First-principles data

1. skippenite (Bi2Se2Te) in R-3m, +1.5% biaxial strain in the (0001) plane: SCAN+rVV10 volume per atom 30.9 Å^3/atom; vs experimental value: unstrained Bi2Se2Te (R-3m): volume 29.43 Å³/atom (diffraction)
2. SnSi3O8 in P1: hybrid DFT (HSE06) theoretical band gap 5.72 eV